Simulation summary

trigonal PbMg2Se3 in #164
functional: r2SCAN+rVV10
rigidity modulus: 37 GPa
Young's modulus E: 92 GPa

cubic Li2BiSb in #225
functional: r2SCAN, from the Fermi surface
directionally averaged Drude plasma energy: 9.81 eV

orthorhombic Pb3O2(TeO3) in #36
functional: r2SCAN
magnetization M: 0.00 μB/atom

rhombohedral KScPt2 in #166
functional: r2SCAN
mass density: 7.56 g/cm³
atomisation energy per atom: 4.60 eV atom⁻¹
density of states at the Fermi level: 0.09 per eV per atom

tetragonal KLiTe in #129
functional: PBEsol
lowest optical phonon frequency at Γ (imaginary shown as negative): 67.74 cm^-1
average lattice thermal conductivity at 300 K: 2.273 W/mK
in-plane (⊥ c) lattice thermal conductivity at 300 K: 2.734 W/mK
κph ∥ c at 300 K: 1.353 W/mK
average lattice thermal conductivity of the isotopically pure crystal at 300 K: 2.363 W/mK

monoclinic NaTiO(AsO4) in #9
functional: r2SCAN, of the electrons alone, at long wavelengths
refractive index n: 1.968
birefringence: 0.200

TlCoO2 in R-3m
functional: r2SCAN+U
formation enthalpy: -0.84 eV atom⁻¹

orthorhombic NaCdF3 in #63
functional: r2SCAN
mass density: 4.75 g/cm³
formation energy with respect to competing phases: 42 meV atom⁻¹
atomisation energy per atom: 3.59 eV atom⁻¹

trigonal GaBNP in #156, +1.2% biaxial strain parallel to (0001)
functional: PBEsol
hole conductivity effective mass (directional harmonic mean): 0.389 m_e
arithmetic mean of the Voigt and Reuss shear moduli: 115.8 GPa
Hill-averaged Young's modulus: 277.5 GPa
elastic constant C11: 326.8 GPa
elastic constant C12: 64.95 GPa

orthorhombic Ca2YFe2N5 in #71
functional: r2SCAN
calculated E_gap: 0.00 eV

B20 NiSi in #198
functional: TPSS
D(E) averaged from about 0.2 eV below to about 0.2 eV above EF: 0.335 states/eV per atom

V4GaSe8 in F-43m, on the lattice of V4GaS8
functional: r2SCAN
D(E) averaged from about 0.4 eV below to about 0.4 eV above EF: 0.638 states/eV per atom

tetragonal Ge3Si in #115
functional: r2SCAN
lattice parameter a: 3.967 angstrom
cell length c: 5.607 angstrom
mass density: 4.630 g/cm³
mean nearest-neighbor separation: 2.419 angstrom

orthorhombic CoPdF4 in #65
functional: SevenNet-l3i5 (machine-learned potential)
lowest optical phonon frequency at Γ (imaginary shown as negative): 58.31 cm^-1

Hf2Zr in Immm
functional: r2SCAN
mass density: 11.10 g/cm³
formation energy with respect to competing phases: 19 meV atom⁻¹
atomisation energy per atom: 6.13 eV atom⁻¹
density of states at the Fermi level: 0.67 per eV per atom

orthorhombic LiCo5 in #65
functional: r2SCAN
magnetization M: 1.55 μB/atom

Mo
functional: PBEsol
D(E) averaged from about 0.4 eV below to about 0.4 eV above EF: 0.645 states/eV per atom
arithmetic mean of the Voigt and Reuss shear moduli: 126.5 GPa
Hill-averaged Young's modulus: 329.9 GPa
elastic constant C11: 495.3 GPa
elastic constant C12: 173.7 GPa
elastic constant C44: 107.6 GPa
observed: shear modulus = 126.9 GPa (polycrystal, 97.3% dense, ultrasonic interferometry with X-ray diffraction to 12 GPa), Young's modulus = 325 GPa (293 K), C11 = 460 GPa (single crystal, 293 K, ultrasonic), C12 = 176 GPa (bcc), C44 = 109.2 GPa (single crystal, 273 K)

orthorhombic TlCuTe in #62
functional: HSE06
calculated minimum direct band gap: 1.36 eV

monoclinic LiB3O5 in #8
functional: r2SCANh
magnetization M: 0.00 μB/atom

orthorhombic HfSnS4 in #74, (110) face, film 10.3 angstroms in thickness
functional: PBE0@PBE
calculated E_gap: 2.71 eV

rhombohedral NaN3 in #166, -0.8% biaxial strain parallel to (0001)
functional: r2SCAN+rVV10
calculated E_gap: 4.33 eV

Sc3TcAg2 in P4/mmm
functional: r2SCAN
room-temperature resistivity: 20.5 μΩ cm

orthorhombic YScB4 in #47
functional: r2SCAN
calculated E_gap: 0.00 eV

HgAt in I4/mmm
functional: r2SCAN+rVV10
mass density: 9.25 g/cm³
formation energy with respect to competing phases: -22 meV atom⁻¹